Calculations on antifluorite rubidium(I) oxide with HSE06 yield a computed smallest valence-to-conduction band separation at the same k-point of 3.37 eV.

With r²SCAN, we obtain for VZr3B8 (No. 191) a formation energy of -0.96 eV/atom.

With r²SCAN+rVV10 with HSE06 band edges, we obtain for a film of TlInTe2(110) on rhombohedral InSe(0001) a valence-band edge of TlInTe2 above that of InSe of 1.14 eV and a conduction-band edge of TlInTe2 above that of InSe of 0.92 eV.

With rev-vdW-DF2, we obtain for Sn2GeS6 (No. 148) (at 4 GPa) an atomic volume of 19.9 A^3/atom.

With r²SCAN, we obtain for Y12Ni5Sn (Immm) a single-crystal elastic constant C11 of 100 GPa, a single-crystal elastic constant C12 of 32.5 GPa, a single-crystal elastic constant C13 of 44.8 GPa, a single-crystal elastic constant C22 of 97.9 GPa, a single-crystal elastic constant C23 of 37.5 GPa and a single-crystal elastic constant C33 of 107 GPa.

Calculations on valence-band holes in Hg2NaO2I (No. 180) with r²SCAN + spin-orbit coupling yield a maximum PF/τ at 300 K of 17 ×10¹⁰ W/(m K² s), a maximum PF/τ at 600 K of 27 ×10¹⁰ W/(m K² s) and a maximum PF/τ at 900 K of 37 ×10¹⁰ W/(m K² s).

Calculations on Sn2Ni9Sc (No. 123) with r²SCAN yield a formation energy of -0.21 eV/atom.

With vdW-DF-C09, we obtain for Hf3S5Te (P31m) (remark: without LO-TO splitting) a top zone-centre optical mode of 320 cm⁻¹.

Calculations on Ba2CuAg (Pmc21) with r²SCAN yield a Fermi-level DOS projected onto Ba 5d orbitals (per eV per Ba atom) of 0.81, a Fermi-level DOS projected onto Cu 3d orbitals (per eV per Cu atom) of 0.044 and a Fermi-level DOS projected onto Ag 4d orbitals (per eV per Ag atom) of 0.027.

With r²SCAN, we obtain for HgAl2Se2Te2 (C2) (remark: without LO-TO splitting) a top zone-centre optical mode of 361 cm⁻¹.

Calculations on rock salt strontium polonide with r²SCAN+rVV10 yield a computed lowest direct bandgap including spin-orbit interaction of 1.61 eV.

With r²SCAN, we obtain for Au2Ag (No. 139) a nearest-neighbour Ag–Ag distance of 2.89 Å and a nearest-neighbour Au–Au distance of 2.89 Å.

Calculations on 1T-platinum(IV) selenide with r²SCAN+rVV10 yield a linear strain along a (%) per 1% increase in volume of -0.06 and a percentage change in lattice constant c for a volume change of 1% of 1.11.

With r²SCAN, we obtain for SrBaS2O8 (No. 148) (at 10 GPa) (remark: without LO-TO splitting) a top zone-centre optical mode of 1188 cm⁻¹.

With HSE06, we obtain for InSr2SbO6 (No. 14) a computed electronic band gap of 3.56 eV. Measurements on InSr2SbO6 (P21/c) find a band gap of 4.2 eV (powder, diffuse reflectance).

Calculations on AgMgCsTe2 (No. 119) with SCAN (remark: doubtful: it includes the strain energy of another functional's geometry) yield a formation energy of -0.91 eV/atom.

With r²SCAN+U, we obtain for NpLi2Rb3Cl9 (No. 164) an E above hull of 19 meV atom⁻¹ and a ρ of 3.24 g/cm3.

Calculations on AcCN2Cl (No. 11) with r²SCAN yield a formation energy of -1.52 eV/atom.

Calculations on the (210) surface of AgZnF3 (Pm-3m) (ending in AgF over ZnF2, from the bulk band edges) with HSE06 yield a surface ionization potential of 8.37 eV.

With HSE06, we obtain for Nb2Cu2Se3S (No. 14) a computed electronic band gap of 0.29 eV.

With r²SCAN+rVV10, we obtain for Pt(111) on HfO2(111) (baddeleyite structure) (remark: this method failed a lab check: a work of adhesion's change between two substrates) an ideal work of separation (W_sep) of 1.23 J m⁻², a W_adh (upper limit 2 × metal surface energy) of 1.23 J m⁻² and a Young's contact angle of 115 degrees.

Calculations on Te2O3F2 (No. 2) with r²SCAN+D3(BJ) yield a formation energy of -1.60 eV/atom.

Calculations on YSr2CsBr8 (No. 10) with HSE06 yield a computed smallest valence-to-conduction band separation at the same k-point of 4.80 eV and a computed SOC-corrected band gap of 4.74 eV.

Calculations on an Al interstitial (Al_{i}) in AlSr3Sb3 (No. 64) with r²SCAN+rVV10 with HSE06 band edges yield an E_ZPL (electron capture, initial charge +2) of 0.58 eV and a lattice reorganization energy λ (e⁻ capture, initial q = +2) of 0.34 eV.

Calculations on Pb3Pt3EuLa2 (No. 38) with r²SCAN yield a DOS at EF with SOC of 0.55 per eV per atom.

Calculations on conduction electrons in ThGeTe (No. 139) with HSE06 + spin-orbit coupling yield a thermoelectric power (TEP) at 900 K with doping of 1e+20 per cubic centimetre of -15 μV/K and a thermoelectric power (TEP) at 900 K with doping of 1e+21 per cubic centimetre of -49 μV/K.

Calculations on MgSe(100) covered by SrAgP(10-10) with r²SCAN+rVV10 yield a separation work of 0.47 J m⁻², a minimum interfacial distance of 2.60 Å and an interfacial dipole energy of 0.09 eV.

With r²SCAN, we obtain for a random mixed crystal of Ta5Si2.25Ge0.75 (No. 140) an average tantalum–silicon nearest-neighbour (NN) separation of 2.67 Å, an average tantalum–germanium nearest-neighbour (NN) separation of 2.70 Å, a mean separation between nearest-neighbor silicon atoms of 2.41 Å and an average silicon–germanium nearest-neighbour (NN) separation of 2.45 Å.

Calculations on NaKSb2O4 (No. 5) with r²SCAN shifted to the HSE06 gap yield a n∞ of 1.91, a high-frequency dielectric constant of 3.66, a 589 nm refractive index of 1.98, a static electronic birefringence of 0.154, a birefringence at 589 nm of 0.171 and an Abbe value of 17.

Calculations on Co2Sb3 (No. 167) with PBEsol yield an atomic volume of 18.7 A^3/atom.

Calculations on RuLa3I3 (No. 11) with r²SCAN + spin-orbit coupling (remark: The undoped crystal's own electrons and holes change the coefficient by 10 μV/K or more up to 10²⁰ per cm³ at 300 K, up to 10²⁰ at 600 K and up to 10²¹ at 900 K, and the second set's often at heavier doping and lower temperature too. Those values hang on the overlap, and on giving electrons and holes the same relaxation time. r2SCAN can close a real gap. HSE06 gives these bands a gap of 0.14 eV) yield a σ/τ (undoped, best-conducting axis, 300 K) of 31 ×10¹⁸ per Ω m s, a σ/τ (undoped, best-conducting axis, 600 K) of 59 ×10¹⁸ per Ω m s, a σ/τ (undoped, best-conducting axis, 900 K) of 79 ×10¹⁸ per Ω m s, a σ2/τ (undoped, 300 K) of 1.5 ×10¹⁸ per Ω m s, a σ2/τ (undoped, 600 K) of 2.8 ×10¹⁸ per Ω m s and a σ2/τ (undoped, 900 K) of 4.0 ×10¹⁸ per Ω m s.

With r²SCAN+rVV10, we obtain for BaTlSBr (No. 160) a main component Vzz of the EFG tensor at Tl of -3.02 ×10²¹ V/m², an EFG asymmetry parameter η at the Tl site of 0.00, a main component Vzz of the EFG tensor at Ba of 1.45 ×10²¹ V/m², an EFG asymmetry parameter η at the Ba site of 0.00, an unsigned quadrupole coupling constant (QCC) of Ba of 8.30 MHz and a highest nuclear quadrupole resonance frequency of barium of 4.15 MHz.